Computed values

When SiO2 (P42/mnm) is measured, the volume is 7.75 Å³/atom (diffraction). Calculations on rutile-type SiO₂ with SCAN yield a volume of 7.8 Å³/atom.

With DFT (r2SCAN), we obtain for AuBiRb₂O₄ (No. 2) a volume of 21.9 Å³/atom.

With DFT (r2SCAN), we obtain for Tc₇MoLi₉O₃₂ (No. 8) a volume of 13.1 Å³/atom.

With r2SCAN+U, we obtain for FeNiBi₂O₆ (No. 7) a volume of 12.1 Å³/atom.